Simulation summary

At the DFT-HSE06 level, ordered Hg₀.₅Zn₀.₅O [I4̄2d] shows a calculated widest gap in the density of states around EF of 0.282 eV and a calculated occupied-unoccupied gap of 0.282 eV.
At the HISS level, Sc replacing Y in YInGeS₄ [P2₁] (1 of 4 replaced) shows a calculated widest gap in the density of states around EF of 2.607 eV and a calculated occupied-unoccupied gap of 2.607 eV.
At the DFT (LDA) level, Bi replacing S (site 2 of 4) in SrB₂S₄ [Cc] (1 of 24 replaced) (remark: doubtful) shows a calculated widest gap in the density of states around EF of 1.314 eV.
According to HISS, a neutral vacant F site in Na₂IrF₆ [P3̄1m] (27 atoms/cell) (remark: doubtful) has a calculated widest gap in the density of states around EF of 1.875 eV.
At the r2SCAN+D3(BJ)-ATM level, Sb replacing Se (site 1 of 4) in In₃Ga₃S₂Se₄ [P3m1] (1 of 12 replaced) shows a calculated widest gap in the density of states around EF of 0.514 eV and a calculated occupied-unoccupied gap of 0.000 eV.
At the DFT-PBEsol level, a neutral vacant O site (site 1 of 4) in JBW-type SiO₂ (36 atoms/cell) shows a calculated widest gap in the density of states around EF of 5.141 eV and a calculated occupied-unoccupied gap of 5.141 eV. As measured, undoped SiO2 (amorphous, fused silica) has a band gap of 9.0 eV (298 K).
At the DFT-r2SCAN level, LuPO4 [I41/a] shows a calculated widest gap in the density of states around EF of 6.561 eV and a calculated occupied-unoccupied gap of 6.561 eV. In experiments on LuPO4 (I41/amd), the band gap is 8.3 eV.
According to DFT-HSE06, Mg5Zn2O7 [Immm] has a calculated widest gap in the density of states around EF of 4.852 eV and a calculated occupied-unoccupied gap of 4.852 eV.
According to HISS, PbCd₅S₃Te₃ [Cm] has a calculated widest gap in the density of states around EF of 2.064 eV and a calculated occupied-unoccupied gap of 2.064 eV.
According to DFT-HSE06, Ge₇S₂Se₂Te₃ [Cm] has a calculated widest gap in the density of states around EF of 0.613 eV and a calculated occupied-unoccupied gap of 0.613 eV.
At the DFT-PBEsol level, Al2PSb [R3m] shows a calculated widest gap in the density of states around EF of 0.321 eV and a calculated occupied-unoccupied gap of 0.321 eV.
At the LMBJ level, 2H delafossite CuAlO₂ shows a calculated widest gap in the density of states around EF of 2.189 eV and a calculated occupied-unoccupied gap of 2.189 eV.
According to r2SCAN+rVV10, a neutral S vacancy (4-fold site) in Pb4S3Te [Cm] (32-atom cell) has a calculated widest gap in the density of states around EF of 0.233 eV and a calculated occupied-unoccupied gap of 0.233 eV.
At the mTASK level, BeO [Pm3̄n] shows a calculated widest gap in the density of states around EF of 8.286 eV and a calculated occupied-unoccupied gap of 8.286 eV. As measured, BeO (P63mc) has a band gap of 10.4 eV.
According to HSEsol, Cr replacing Ir in IrN₂ [P2₁/c] (1 of 16 replaced) (remark: doubtful: the moment doesn't fit the electron count, so bands are partly filled on this k-mesh) has a calculated widest gap in the density of states around EF of 0.624 eV, a calculated occupied-unoccupied gap of 0.000 eV, a total spin moment ms of the cell of 2.498 Bohr magnetons and a maximum local spin moment of 2.695 Bohr magnetons.
At the HSE12 level, Mn substituting for Ti in Tl2InTiCl6 [R-3] (1 in 4) (remark: doubtful: the k-mesh, or the interpolation on it, may be too coarse) shows a calculated widest gap in the density of states around EF of 2.084 eV and a calculated occupied-unoccupied gap of 0.449 eV.
At the DFT-HSE06 level, a neutral Ag antisite on the La site in SrLaAgSe₃ [C2/m] (36 atoms/cell) shows a calculated widest gap in the density of states around EF of 1.223 eV and a calculated occupied-unoccupied gap of 0.127 eV.
According to CAM-B3LYP, C replacing Ge in ordered Ge₀.₁₂₅Si₀.₈₇₅ [P2/c] (1 of 4 replaced) has a calculated widest gap in the density of states around EF of 3.706 eV and a calculated occupied-unoccupied gap of 3.706 eV.
According to DFT-HSE06, a neutral vacant Nb site (5-fold site) in LuAlNb₂O₈ [P1] (36 atoms/cell) has a calculated widest gap in the density of states around EF of 2.677 eV, a calculated occupied-unoccupied gap of 2.677 eV, a total spin moment ms of the cell of 5 Bohr magnetons and a maximum local spin moment of 1.399 Bohr magnetons.
According to HISS, CaTl2O4 [Cmcm] has a calculated widest gap in the density of states around EF of 1.643 eV and a calculated occupied-unoccupied gap of 1.643 eV.
According to HISS, a neutral native H interstitial in CsGaBiH [P3m1] (36 atoms/cell) (remark: doubtful) has a calculated widest gap in the density of states around EF of 0.206 eV and a total spin moment ms of the cell of 1 Bohr magnetons.
At the DFT (LDA) level, B replacing Zn in chalcopyrite-type ZnGeP₂ (1 of 10 replaced) shows a calculated widest gap in the density of states around EF of 0.880 eV and a calculated occupied-unoccupied gap of 0.000 eV. In experiments on undoped ZnGeP2 (chalcopyrite, I-42d), the band gap is 2.2 eV (0 K, direct).
At the DFT-HSE06 level, Pb₇S₂Se₂Te₃ [P1̄] shows a calculated widest gap in the density of states around EF of 0.867 eV and a calculated occupied-unoccupied gap of 0.867 eV.
According to DD-PBE0, Co substituting for Al in AgAlO2 [Pna21] (1 in 8) has a calculated widest gap in the density of states around EF of 3.050 eV, a calculated occupied-unoccupied gap of 3.050 eV, a total spin moment ms of the cell of 4 Bohr magnetons and a maximum local spin moment of 3.093 Bohr magnetons. In experiments on undoped AgAlO2 (Pna21), the band gap is 2.83 eV.